Simulation summary

[PBEsol] BaIn [Cmcm]: mean atomic volume = 38.1 Å^3/atom
[PBE+D3] rock-salt lead selenide [Fm3̄m]: mean atomic volume = 28.8 Å^3/atom [observed: volume = 28.45 Å³/atom (120 K, diffraction)]